Formula, Symmetry, experiment, Theory, Result
P4Te3, "R-3m, no. 166", -, rev-vdW-DF2, DOS within ~0.4 eV of EF 0.263 states/eV per atom
silver arsenate, "P-3m1, no. 164", Ag3AsO4 (P-43n): volume = 14.31 Å³/atom (diffraction), r²SCAN, mean atomic volume 14.7 Å³ per atom